According to PET-OMAD-S (machine-learned potential), cubic KTO (KTaO3) (space group Pm-3m) (6 GPa) has a lowest optical phonon at the zone centre (negative if imaginary) of 137.3 cm⁻¹, a mean linear thermal expansion coefficient at 300 K of 3.754 10⁻⁶/K, a mean Grüneisen parameter at 300 K of 0.911, a heat capacity at constant pressure at 300 K of 100.40 J/(mol K) and an entropy at 298.15 K of 108.40 J/(mol K). When KTaO3 (Pm-3m) at ambient pressure is measured, the linear thermal expansion coefficient is 6.8 10⁻⁶/K (single crystal) and the heat capacity is 100 J/(mol K) (powder, 303.15 K, differential scanning calorimetry). When KTaO3 (cubic perovskite, Pm-3m) at ambient pressure is measured, the Grüneisen parameter is 1.4 (298 K).
At the DFT-PBEsol level, tetragonal germania (GeO2) (space group I4_1/amd) shows a lowest optical phonon at the zone centre (negative if imaginary) of 191.8 cm⁻¹, a mean linear thermal expansion coefficient at 300 K of 4.526 10⁻⁶/K, a mean Grüneisen parameter at 300 K of 0.888, a heat capacity at constant pressure at 300 K of 52.98 J/(mol K) and an entropy at 298.15 K of 47.22 J/(mol K). Experiment gives GeO2 (amorphous) a linear thermal expansion coefficient of 7.6 10⁻⁶/K (298 to 573 K) and a Grüneisen parameter of 0.2 (293 K). Experiment gives GeO2 (phase not stated) a heat capacity of 50 J/(mol K). Experiment gives GeO2 (α, tetragonal, P42/mnm) a standard entropy of 40 J/(mol K).